Calculated properties

Within r2SCAN, Zr₂AuAl₂ (#127) is found to have an electrons per atom (filled shells, Zr 4d) of 3.1, a band centre from the Fermi level (filled shells, Zr 4d) of -1.89 eV, an electrons per atom (filled shells, Au 5d) of 9.5, a band centre from the Fermi level (filled shells, Au 5d) of -5.52 eV, an electrons per atom (filled shells, Al 3p) of 2.4 and a band centre from the Fermi level (filled shells, Al 3p) of -3.02 eV.
Mg₆ZrSn (#38) was studied in r2SCAN, where its computed band gap equals 0.0 eV.
Within r2SCAN, NaH₃Se₂O₆ (#14) is found to have a bulk over shear modulus of 1.88, a longitudinal sound speed of 3.30 km/s, a transverse sound speed of 1.84 km/s, a mean sound speed of 2.05 km/s, a Debye temperature of 267 K and a minimum lattice thermal conductivity of 0.74 W/(m K).
ScNbN2 (R-3m) was studied in r2SCAN, where its energy above competing phases equals 139 meV/atom and its states at Fermi level equals 0.36 per eV per atom.
Within r2SCAN, Ba₂Au₃SnGe₄ (#115) is found to have an interband ε2 (0.5 eV) of 95, an interband ε2 (0.75 eV) of 55, an interband ε2 (1 eV) of 31, an interband ε2 (1.25 eV) of 20, an interband ε2 (1.5 eV) of 15 and an interband ε2 (2 eV) of 21.
Ba₄MnRuO₈ (#65) was studied in r²SCAN+U, where its energy above hull equals 0.0 meV/atom and its density equals 6.40 g/cm³.
Within G₀W₀@r²SCAN (with r²SCAN's spin-orbit coupling added), Ba3ZnO4 (Cmc21) is found to have a computed least direct gap by G0W0 with spin-orbit coupling of 4.56 eV and a computed excess of the least direct gap over the band gap by G0W0 with spin-orbit coupling of 0.00 eV.
Within revTPSS, zinc blende CdO is found to have an energy of formation of -0.9 eV per atom. Measurements on CdO (Fm-3m) find a formation enthalpy of -258.4 kJ/mol, or -1.339 eV/atom (298 K, Kubaschewski thermochemical tables).
Within r2SCAN, Ba2Cu2RhF12 (P-1) is found to have an energy of formation of -2.7 eV per atom.
LiRaYS₃ (#63) (temperature: 300 K) was studied in r2SCAN, where its frequency below which heat is carried (50%) equals 49 cm-1 and its frequency below which heat is carried (90%) equals 154 cm-1.
Within r2SCAN, Sr₂Cu(AsO₄)₂ (#12) is found to have a net moment of 0.0 μB per atom.
Au3O4 (P21/c) was studied in r2SCAN, where its vibrational free energy (50 K) equals 56 meV/atom, its vibrational free energy (100 K) equals 53 meV/atom, its vibrational free energy (200 K) equals 39 meV/atom, its vibrational free energy (298 K) equals 17 meV/atom, its vibrational free energy (600 K) equals -88 meV/atom and its vibrational free energy (1000 K) equals -283 meV/atom.
The (1-12) surface plane of Hf₃SnO₈ (#2) was studied in r2SCAN, where its surface energy equals 1.4 J/m².
Within r2SCAN, Mg₃Rh₂CuIn₃ (#189) is found to have a colour CIELAB (L*) of 84, a colour CIELAB (a*) of 1, a colour CIELAB (b*) of 10 and a colour CIELAB (C*) of 10.
Within r2SCAN, SrPb(SeO4)2 (I-4) is found to have a net moment of 0.0 μB per atom.
Within r2SCAN, Yb₂Pt (#62) is found to have a unscreened plasma energy of free electrons of 1.87 eV, a least unscreened plasma energy over polarisations of 1.76 eV, a lowest plasmon of 12.03 eV, a plasmonic quality −ε1/ε2 at 633 nm of 0.05, a sunlight absorbed by an opaque piece of 43 % and a daylight through a 10 nm film of 24 %.
Within HSE06, BaMg₂O₃ (#164) is found to have a computed band gap of 2.8 eV.
Within r²SCAN+rVV10, RbPrS₂ (#166) is found to have a volume of 30 Å³ per atom. Experimentally, RbPrS2 (R-3m) has a volume of 29.44 Å³/atom (293 K, diffraction).
Within r2SCAN, Ca2Pt2Sn (Immm) is found to have a width of hyperbolic range of 0.10 eV and a mean interband ε2 from 800 to 2500 nm of 23.
BaAgSn (#194) was studied in r2SCAN, where its site moments (Sn) equals 0.05 μB.
Interstitial O in ZrO2 (P42/nmc) was studied in DD-RSH-CAM, where its transition level above valence band (+2/0) equals 2.25 eV, its transition level below conduction band (+2/0) equals 4.40 eV, its transition level above valence band (0/-2) equals 3.16 eV and its transition level below conduction band (0/-2) equals 3.50 eV.
Sr₃Co₂RhO₉ (#5) was studied in r²SCAN+U, where its mean Bader basin volume (Sr) equals 15.6 Å³, its mean Bader basin volume (Co) equals 7.3 Å³, its mean Bader basin volume (Rh) equals 9.4 Å³ and its mean Bader basin volume (O) equals 12.1 Å³.
Within r²SCAN+rVV10, LiPb₂SbSe₄ (#74) is found to have a colour CIELAB (L*) of 79, a colour CIELAB (a*) of 0.00, a colour CIELAB (b*) of 0.00 and a colour CIELAB (C*) of 0.00.
amorphous Si0.8Mg0.2O1.8 on GaN was studied in r²SCAN with hybrid band edges (remark: a learned potential made the glass; this method failed a lab check: barrier for electrons), where its electron barrier equals 3.75 eV.